Simulation summary

Calculations on CdCa2O3 (space group P-3m1) with r²SCAN yield a formation energy from the elements of -2.58 eV per atom.
Calculations on AuRbF6 (space group R-3m) with optPBE-vdW yield a formation energy from the elements of -1.66 eV per atom.
Calculations on KGeP (space group R3m) with RPA@r2SCAN yield a formation energy from the elements of -0.36 eV per atom.
Calculations on BaPd2InSb (space group P4/nmm) with r²SCAN yield a formation energy from the elements of -0.81 eV per atom.
Calculations on Hf3ZrRu4Sb4 (space group P-43m) with PET-MAD-S 1.6 (machine-learned potential) yield a formation energy from the elements of -0.61 eV per atom.
With r²SCAN, we obtain for m-HfO2 a formation energy from the elements of -3.80 eV per atom. As measured, it has a formation enthalpy of -3.955 eV/atom (298 K, Barin thermochemical tables).
Calculations on Bi3AgPd4Sr2 (space group P-4m2) with r2SCAN+rVV10 yield a formation energy from the elements of -0.57 eV per atom.
Calculations on AlCrB (space group Cmcm) with r²SCAN yield a formation energy from the elements of -0.33 eV per atom.
With LDA, we obtain for CdIn2SiP4 (space group I-42m) a formation energy from the elements of -0.20 eV per atom.
With r²SCAN, we obtain for GaHg2CuSe4 (space group Cm) a formation energy from the elements of -0.36 eV per atom.
With r²SCAN, we obtain for Ir8La3Ca (space group R3m) a formation energy from the elements of -0.72 eV per atom.
Calculations on Fe3ZnB2 (space group C2/m) with r²SCAN yield a formation energy from the elements of -0.17 eV per atom.
Calculations on Au4AgMg2Y (space group R-3m) with r²SCAN yield a formation energy from the elements of -0.56 eV per atom.
Calculations on CdCaK2Sb2 (space group P-4m2) with PET-MAD-S 1.6 (machine-learned potential) yield a formation energy from the elements of -0.81 eV per atom.
Calculations on RhZr4Si (space group P4/mcc) with r²SCAN yield a formation energy from the elements of -0.67 eV per atom.
Calculations on Rh4CsGe2As (space group P4/nmm) with r²SCAN yield a formation energy from the elements of -0.53 eV per atom.
With LAK, we obtain for GaMnNi2 (space group Fm-3m) a formation energy from the elements of -0.36 eV per atom. Experimentally, it has a formation enthalpy of -119 kJ/mol, or -0.309 eV per atom (by high-temperature direct reaction calorimetry).
With PET-MAD-S 1.6 (machine-learned potential), we obtain for BiMg2KRbSb (space group Aem2) a formation energy from the elements of -0.69 eV per atom.
With r2SCAN+rVV10, we obtain for Cd2HgSe3 (space group Imm2) a formation energy from the elements of -0.56 eV per atom.
Calculations on VAg3Se3S (space group R3m) with r2SCAN+rVV10 yield a formation energy from the elements of -0.35 eV per atom.
Calculations on W4S6TeSe (space group Pm) with r²SCAN (remark: doubtful: it includes the strain energy of another functional's geometry) yield a formation energy from the elements of -0.74 eV per atom.
Calculations on YbICl2 (space group C2/m) with r2SCAN+rVV10 yield a formation energy from the elements of -2.07 eV per atom.
With r²SCAN, we obtain for Ta3HfSi2 (space group Fmm2) a formation energy from the elements of -0.64 eV per atom.
Calculations on Al5Ir6Mn (space group Cmmm) with r²SCAN yield a formation energy from the elements of -0.96 eV per atom.
With r²SCAN, we obtain for Ta2Zr3C5 (space group R-3m) a formation energy from the elements of -0.92 eV per atom.
Calculations on Zn2Co3Ti (space group Cmmm) with r²SCAN yield a formation energy from the elements of -0.16 eV per atom.
Calculations on In4CaSe7 (space group Pmn21) with r2SCAN+rVV10 yield a formation energy from the elements of -0.87 eV per atom.
With r²SCAN, we obtain for Sc4CSe2 (space group Cmmm) a formation energy from the elements of -1.24 eV per atom.
With GGA-PBEsol, we obtain for ordered FrZn0.5Cd0.5I3 (space group P-3m1) a formation energy from the elements of -1.10 eV per atom.
Calculations on Lu2PdZnO6 (space group R-3) with BEEF-vdW yield a formation energy from the elements of -2.12 eV per atom.
With r²SCAN, we obtain for Y17Bi3HF59 (space group Pm) a formation energy from the elements of -4.13 eV per atom.
With HSE, we obtain for Y4C2F (space group R3m) a formation energy from the elements of -1.04 eV per atom.